Laboratory data

[experimental] USiO4 (coffinite, zircon type, I41/amd, 24 atoms per cell, synthetic): cell volume V = 308.9 Å³
[experimental] C3H12PO5N6F (P1, Z = 2, 297 K, diffraction): cell volume V = 528.1 Å³
[experimental] KI (rock-salt, Fm-3m, Z = 4): cell volume V = 350.3 Å³
[experimental] TaNi3 (I4/mmm, Z = 2, diffraction): cell volume V = 98.07 Å³
[experimental] BaEu2NiO5 (Immm, Z = 2, diffraction): cell volume V = 256.2 Å³
[experimental] CuH10C6N3 (R-3, hexagonal axes, Z = 18, 195 K, diffraction): cell volume V = 4794 Å³
[experimental] ZrZn2 (cubic, Fd-3m, 24 atoms per cell): cell volume V = 403.6 Å³
[experimental] Hf2SnN (MAX phase, P63/mmc, Z = 2): cell volume V = 135.7 Å³
[experimental] CuMnSb (F-43m, Z = 4): cell volume V = 225.9 Å³
[experimental] Mn4N (perovskite, Pm-3m, 5 atoms per cell): cell volume V = 57.96 Å³
[experimental] Be3Al2Si6O18 (beryl, P6/mcc, Z = 2): cell volume V = 673.7 Å³
[experimental] SrTiO3 (perovskite, Pm-3m, Z = 1, cubic or pseudocubic cell): cell volume V = 60.24 Å³
[experimental] Nb4GaSe8 (F-43m, Z = 4, powder, 300 K, X-ray diffraction): cell volume V = 1138 Å³
[experimental] Ba5Si3 (P4/ncc, 32 atoms per cell, 298 K, diffraction): cell volume V = 1179 Å³
[experimental] Ag2ZnFeF7 (Imma, Z = 4, powder): cell volume V = 590.3 Å³
[experimental] AlN (P63mc, Z = 2, fully relaxed): cell volume V = 41.73 Å³
[experimental] Hg5Cl2O4 (Ibam, Z = 4, diffraction): cell volume V = 813.5 Å³
[experimental] RbCrClO3 (P21/c, 24 atoms per cell, diffraction): cell volume V = 488 Å³
[experimental] Sn4SI6 (C2/m, 44 atoms per cell, diffraction): cell volume V = 1569 Å³
[experimental] TiPbO3 (P4mm, 5 atoms per cell, 295 K, experimental ambient value quoted from Joseph et al.): cell volume V = 63.37 Å³
[experimental] TiAu (Pmma, 4 atoms per cell, polycrystal, 300 K, X-ray diffraction): cell volume V = 66.74 Å³
[experimental] BaTiO3 (R3m, hexagonal axes, 15 atoms per cell, diffraction): cell volume V = 192.5 Å³
[experimental] Cu3AsS4 (Pmn21, 16 atoms per cell, single crystal, 293 K, single-crystal XRD): cell volume V = 292.3 Å³
[experimental] GdCo5 (P6/mmm, 6 atoms per cell, diffraction): cell volume V = 84.99 Å³
[experimental] FeCN2 (P63/mmc, 8 atoms per cell, 293 K, diffraction): cell volume V = 87 Å³
[experimental] Ca3N2 (α (D5_3), Ia-3, Z = 16, high-temperature modification): cell volume V = 1482 Å³
[experimental] Ag2Se (P212121, Z = 4, 290 K, diffraction): cell volume V = 238.3 Å³
[experimental] C7H5Cl6OSb (P21/m, 40 atoms per cell, 123 K, diffraction): cell volume V = 662.9 Å³
[experimental] C9F8 (P-1, Z = 2, 293 K, diffraction): cell volume V = 444.5 Å³
[experimental] CCl2F2 (Fdd2, Z = 8, 1.5 K, powder neutron diffraction): cell volume V = 776 Å³
[experimental] Mg3P2 (Pn-3m, Z = 2, diffraction): cell volume V = 207.5 Å³
[experimental] BaCl2 (fluorite, Fm-3m, 12 atoms per cell): cell volume V = 390.8 Å³